Cr6PdPtN2 (Fm-3m), +4.5% shear strain between [001] and [110]
functional: PBEsol+DMFT
γ: 75.87 mJ/(mol K²)

MgIrCoAl(110) surface (F4̄3m), 12.6 Å film
functional: PBEsol+DMFT
γ: 22.068 mJ/(mol K²)

TiW (P4/nmm)
functional: PBEsol+DMFT
γ: 8.202 mJ/(mol K²)

ZrNi₂Ge₂ (I4/mmm)
functional: PBEsol+DMFT
γ: 6.810 mJ/(mol K²)

NbC (P-6m2)
functional: PBEsol+DMFT
γ: 4.286 mJ/(mol K²)
observed: NbC (Fm-3m): Sommerfeld coefficient 3 mJ/(mol K²) (from the normal state's heat capacity, on a pressed powder)

NiSiP (F4̄3m), on the lattice of NiAlP
functional: PBEsol+DMFT
γ: 4.050 mJ/(mol K²)

ZrV₂C (Cmcm)
functional: PBEsol+DMFT
γ: 7.700 mJ/(mol K²)

Mg₂RuGa₃ (R3̄m), -3% biaxial strain in the (0001) plane
functional: PBEsol+DMFT
γ: 5.160 mJ/(mol K²)